chalcopyrite ZnSnSb2
functional: DFT-LDA
average volume per atom: 30.3 Å^3/atom

MgGeN2 (R3m), (0001)-plane biaxial strain: +1.5%, cell clamped out of plane
functional: optB88-vdW
computed E_gap: 0.00 eV
measured: MgGeN2 (Pna21): band gap = 4.28 eV (film, optical transmittance)

AlTiTaO6 (P-421m)
functional: r2SCAN with independent particles and G0W0's gap
ion-clamped dielectric constant within the independent-particle approximation (IPA): 4.47
V-number: 30.5
spread in the absorption edge across light polarizations: 0.06 eV
abs. coeff. (285 nm): 0.01 per μm

B1 BaSe, at 4 gigapascals
functional: PET-OMAD-S (machine-learned potential)
average volume per atom: 32.4 Å^3/atom
measured: BaSe (Fm-3m) at ambient pressure: volume = 35.94 Å³/atom (diffraction)